compound, space group, case, method, result, lab value
CrB-type niobium monoboride, -, +1% uniaxial strain along [010], GGA-PBEsol, lowest optical phonon frequency at Γ (imaginary shown as negative) 228.5 cm-1; electron-phonon coupling constant λ 0.238; electronic mean free path at T = 300 K 16.30 nm, -
zinc-blende aluminum monophosphide, F-43m, -0.5% biaxial strain in the (001) plane, GGA-PBEsol, "lowest optical phonon frequency at Γ (imaginary shown as negative) 436.9 cm-1; κl,avg (300 K) 86.54 W/m·K; 300 K lattice thermal conductivity (LTC) transverse to the c axis 86.83 W/m·K; lattice thermal conductivity in the c direction at 300 K 85.97 W/m·K; average κL at 300 K (isotopically pure) 86.54 W/m·K", "unstrained AlP (sphalerite, F-43m): thermal conductivity = 92 W/(m K) (300 K); unstrained AlP (zincblende, F-43m): thermal conductivity = 90 W/(m K) (298 K)"
Cd2ZnSeTe2, I-4m2, -, Stillinger-Weber (force field), lowest optical phonon frequency at Γ (imaginary shown as negative) 64.08 cm-1, -
RbN3, P4/mmm, -, DFT-LDA, lowest optical phonon frequency at Γ (imaginary shown as negative) 126.9 cm-1, -
TiO2, P42/nmc, on the lattice of ZrO2, GGA-PBE, lowest optical phonon frequency at Γ (imaginary shown as negative) -188.4 cm-1, -
TaWVRu, F-43m, -, r²SCAN, lowest optical phonon frequency at Γ (imaginary shown as negative) 165.5 cm-1; electron-phonon coupling constant λ 0.146; electronic mean free path at T = 300 K 19.37 nm, -
ordered In0.75Ga0.25N, R-3m, -, GGA-PBEsol, lowest optical phonon frequency at Γ (imaginary shown as negative) 86.69 cm-1, -
Ti2VCN2, Imm2, -, PET-OMAD-S (machine-learned potential), lowest optical phonon frequency at Γ (imaginary shown as negative) 209.6 cm-1, -
MgHgS2, P-4m2, -, PBE+D3, lowest optical phonon frequency at Γ (imaginary shown as negative) 55.71 cm-1, -
BeZnS2, P3m1, -, GGA-PBEsol, lowest optical phonon frequency at Γ (imaginary shown as negative) 107.4 cm-1; ⟨ε∞⟩ 5.693; linear CTE α_avg (300 K) 6.569 ×10⁻⁶ K⁻¹; α⊥c(300 K) 7.388 ×10⁻⁶ K⁻¹; αc at 300 K 4.932 ×10⁻⁶ K⁻¹; macroscopic Grüneisen parameter at 300 K 0.819, -
Si2CO6, C222, -, GGA-PBEsol, lowest optical phonon frequency at Γ (imaginary shown as negative) -145.5 cm-1; ⟨ε∞⟩ 2.588, -
diindium trisulfide, -, two-dimensional (2D) nanosheet, PET-OMat-S (machine-learned potential), lowest optical phonon frequency at Γ (imaginary shown as negative) -99.38 cm-1, -
delta′-NbN, P63/mmc, +2% biaxial strain in the (0001) plane, GGA-PBE, lowest optical phonon frequency at Γ (imaginary shown as negative) 148.3 cm-1, -
hexagonal close-packed zinc metal, -, -, r²SCAN, lowest optical phonon frequency at Γ (imaginary shown as negative) 72.11 cm-1, -
InBAsSb, Pmm2, -, GGA-PBEsol, lowest optical phonon frequency at Γ (imaginary shown as negative) 39.21 cm-1, -
antifluorite K2Se, Fm-3m, at 2 GPa, GGA-PBEsol, "lowest optical phonon frequency at Γ (imaginary shown as negative) 138.4 cm-1; κl,avg (300 K) 4.756 W/m·K; average κL at 300 K (isotopically pure) 4.821 W/m·K", -
molybdenum monophosphide, P-6m2, +1.2% biaxial strain in the (0001) plane, SevenNet-l3i5 (machine-learned potential), lowest optical phonon frequency at Γ (imaginary shown as negative) 323.2 cm-1, -
Tl2Te5, I4/m, -, PET-OMat-S (machine-learned potential), lowest optical phonon frequency at Γ (imaginary shown as negative) 20.04 cm-1, -
ordered AlAs0.5Sb0.5, P-4m2, -1% biaxial strain in the (001) plane, PET-OMat-S (machine-learned potential), lowest optical phonon frequency at Γ (imaginary shown as negative) 75.86 cm-1, -
CoAl2, P-3m1, -, MACE-MPA-0 (machine-learned potential), lowest optical phonon frequency at Γ (imaginary shown as negative) 157.0 cm-1, -
CaF2, Fm-3m, -, GGA-PBEsol, "lowest optical phonon frequency at Γ (imaginary shown as negative) 254.0 cm-1; κl,avg (300 K) 9.562 W/m·K; average κL at 300 K (isotopically pure) 9.609 W/m·K", "thermal conductivity = 9.7 W/(m K) (295 K, two-strip method)"
rhombohedral YOF, R-3m, -, GGA-PBEsol, "lowest optical phonon frequency at Γ (imaginary shown as negative) 135.5 cm-1; κl,avg (300 K) 6.715 W/m·K; 300 K lattice thermal conductivity (LTC) transverse to the c axis 7.569 W/m·K; lattice thermal conductivity in the c direction at 300 K 5.007 W/m·K; average κL at 300 K (isotopically pure) 6.716 W/m·K", -
hcp elemental cadmium, P63/mmc, -, GGA-PBEsol, lowest optical phonon frequency at Γ (imaginary shown as negative) 36.98 cm-1; basal-plane ρe-ph at 300 K 8.956 μΩ cm; phonon resistivity ρph parallel to c at T = 300 K 13.34 μΩ cm; electron-phonon coupling constant λ 0.605; electronic mean free path at T = 300 K 12.50 nm, "resistivity = 6.35 μΩ cm (in the basal plane, 273 K), resistivity = 7.73 μΩ cm (hexagonal, single crystal, along c, 273 K), electron–phonon coupling constant = 0.4 (empirical, from tunnelling, Tc and specific heat)"
RuIrAgTi, P3m1, -, r²SCAN, lowest optical phonon frequency at Γ (imaginary shown as negative) -83.12 cm-1, -